We ran DFT (r2SCAN) on magnesium scandium sulfide thiospinel and found that its incompressibility is 76 GPa. We ran DFT (r2SCAN) on TiNiSi-type LaPtSn and found that its incompressibility is 99 GPa. When ZrMo3B2C2 (Amm2) is calculated with DFT (r2SCAN), the incompressibility is 290 GPa. We ran DFT (r2SCAN) on hexagonal tungsten bronze-type aluminum trifluoride and found that its incompressibility is 50 GPa. As measured, AlF3 (R-3c) has a bulk modulus of 53.06 GPa (powder, 295 K, diamond-anvil X-ray diffraction).